Simulation summary

## Hf2AlSi2 [Immm, #71], dilute Se impurity
DFT (r2SCAN) results
remark: it replaces Si; with a chemical potential of 0.0 eV for the replaced atom
enthalpy of dissolution of the solute from its elemental form: 1.46 eV

## C11H9F3N2O3 [P-1, #2]
DFT (r2SCAN) results
r2SCAN band gap without spin-orbit coupling: 2.64 eV

## FrSbCl6 [C2/c, #15]
r²SCAN+rVV10 results
energy above the hull (EAH): 0.0 meV per atom
density: 3.89 g/cm³
formation energy per atom including spin-orbit coupling: -1.373 eV atom⁻¹

## Ga2MoO5 [P-1, #2]
DFT (r2SCAN) results
density: 5.80 g/cm³
formation energy with respect to competing phases: 105 meV per atom
E_coh: 5.18 eV atom⁻¹

## SnAsSe4 [C2/m, #12]
r²SCAN+rVV10 results
Re(ε) at 633 nm: 9.7
imaginary permittivity ε″ at 633 nm: 5.0

## LaCuO3 [Ama2]
MACE-MPA-0 (machine-learned potential) results
E_form: -2.19 eV atom⁻¹

## W2FeOsGe2 [P-4m2, #115], (201) face, no spin
DFT (r2SCAN) results
surface energy σ: 2.73 J/m2

## RbMgHF2 [P4/mmm]
hybrid DFT (HSE06) results
calculated band gap Eg: 6.92 eV

## Sr3WO6 [C2/m, #12], (111) face, O termination above O and O
DFT (r2SCAN) results
energy of occupied surface states above the valence band maximum: 0.55 eV
scalar surface stress ½ Tr f (positive if tensile): -0.2 N/m

## Ba2MnS4 [Pnma]
hybrid DFT (HSE06) results
calculated band gap Eg: 0.00 eV

## U2Co3Si [P63/mmc], +1.2% biaxial strain in the (0001) plane
DFT (LDA) results
calculated band gap Eg: 0.00 eV

## In2AlVO6 [R3], at 300 K
r²SCAN+U results
frequency at 50% cumulative lattice thermal conductivity for 100 nm grains: 87 cm^-1
frequency at 90% cumulative lattice thermal conductivity for 100 nm grains: 240 cm^-1

## La2Co2Ge2N [C2/m]
DFT (r2SCAN) results
plasma energy: 2.72 eV
rms Fermi velocity ⟨v_F²⟩^(1/2): 3.58 ×10⁵ m/s
ρ0λ product: 25.2 ×10⁻¹⁶ Ω m²
minimum plasma frequency: 1.76 eV
maximum plasma frequency: 3.44 eV
resistivity × MFP along the best axis: 15.5 ×10⁻¹⁶ Ω m²

## AcVO3 [I4/mcm, #140]
hybrid DFT (HSE06) results
maximum local magnetic moment: 1.47 μ_B
magnetization: 0.00 T
magnetic energy difference ΔE = E_other − EFM (lowest-energy other order): -21 meV per magnetic atom

## vacancy-ordered double perovskite Rb2HfCl6 [Fm-3m, #225], (111) face, 5.8 Å film
hybrid DFT (HSE06) results
calculated direct band gap: 5.723 eV

## Sr2Au2Sn [C2/c, #15]
DFT (r2SCAN) results
ρλ figure of merit along the worst transport axis: 82.5 ×10⁻¹⁶ Ω m²

## β-AgBiSe2
DFT (r2SCAN) results
E_form: -0.32 eV atom⁻¹
experiment: AgBiSe2 (P-3m1): formation enthalpy -94.1 kJ/mol (298 K, EMF)

## La2SnO2 [I4/mmm]
hybrid DFT (HSE06) results
calculated band gap Eg: 0.00 eV

## Al2NP [Pmm2, #25]
MACE-MPA-0 (machine-learned potential) results
lowest optical phonon frequency at Γ (imaginary shown as negative): 103.3 cm^-1

## NaCdPO4 [I-4], +3% biaxial strain in the (100) plane, other dimensions held
DFT (PBEsol) results
lowest optical phonon frequency at Γ (imaginary shown as negative): 109.5 cm^-1
⟨ε∞⟩: 2.566
orientationally averaged refractive index in the long-wavelength limit: 1.602

## ZrSnO4 [P2/c]
BSE on r²SCAN results
linear dichroism in O K-edge XAS: 1.35 Mb
BSE depth of the lowest-energy O K-edge XAS peak below the CBM: 0.5 eV

## Ni2GaSbO6 [R3]
r²SCAN+U results
me* in the ab plane: 0.34 m₀
effective electron mass in the c direction: 0.31 m₀

## Ta3Rh5 [Cmmm, #65]
DFT (r2SCAN) results
Im ε_inter at ħω = 0.5 eV: 54
Im ε_inter at ħω = 0.75 eV: 44
Im ε_inter at ħω = 1 eV: 41
Im ε_inter at ħω = 1.25 eV: 36
Im ε_inter at ħω = 1.5 eV: 29
Im ε_inter at ħω = 2 eV: 28

## VSiO(PO4)2 [P4/ncc]
r²SCAN+U results
effective electron mass in the c direction: 2.1 m₀

## calcite-type CoCO3
r²SCAN+U results
average linear thermal expansion coefficient at 300 K: 10.2 ×10⁻⁶ K⁻¹
full-QHA average linear expansion coefficient α at 300 K: 10.7 ×10⁻⁶ K⁻¹
Gruneisen constant at 300 K: 1.39
thermal pressure coefficient γV at 300 K: 3.8 MPa/K
zero-point lattice expansion ΔV/V: 0.95 % of volume
equilibrium volume at 300 K: 9.51 Å³ per atom
experiment: volume 9.37 Å³/atom (diffraction)

## BaPdCuGa [R3m, #160], +3% biaxial strain in the (0001) plane, other dimensions held
DFT (PBEsol) results
lowest optical phonon frequency at Γ (imaginary shown as negative): 42.45 cm^-1

## Cu2MgSnSe4 [Pmn21, #31]
r²SCAN + SOC results
r2SCAN+SOC band gap: 0.27 eV

## Ca2RuH6 [Fm-3m, #225], (111) face, 12.3 Å film
DFT (r2SCAN) results
surface energy σ: 0.60 J/m2

## Ni3Ir [I4/mmm, #139]
DFT (r2SCAN) results
E_form: 0.01 eV atom⁻¹

## Yb4OCl6 [P63mc]
r²SCAN shifted to the HSE06 gap + SOC results
refractive index for 589 nm light polarised normal to the c axis: 2.06
real part of the refractive index for E ∥ c at 589 nm: 2.10

## Pt2Ga3 [C2/m, #12]
DFT (r2SCAN) results
mean density of states in a window of roughly ±0.4 eV centred on EF: 0.223 states/eV per atom

## I-42d CuGaTe2(110) on F-43m InP(110)
r²SCAN+rVV10 with dielectric-dependent hybrid r²SCAN band edges results
remark: this method missed its lab check
conduction band offset (CuGaTe2 relative to InP): 0.39 eV